Calculated properties

When Fe2Co2Si (R-3m) is calculated with PET-OMat-S (machine-learned potential) (remark: without LO-TO splitting), the highest Γ-point phonon frequency is 320 cm-1. When strontium magnesium tungsten oxide (Sr2MgWO6) (I4/m) is calculated with DFT (r2SCAN) (remark: without LO-TO splitting), the highest Γ-point phonon frequency is 853 cm-1. Experiment gives it a highest zone-centre phonon of 857 cm⁻¹ (powder, Raman). We ran r2SCAN+U on zinc manganese oxide (Zn2Mn3O8) (P63mc) (remark: without LO-TO splitting) and found that its highest Γ-point phonon frequency is 727 cm-1. When FeMoO4F (P4/nmm) is calculated with r2SCAN+U (remark: has imaginary modes; without LO-TO splitting), the highest Γ-point phonon frequency is 978 cm-1.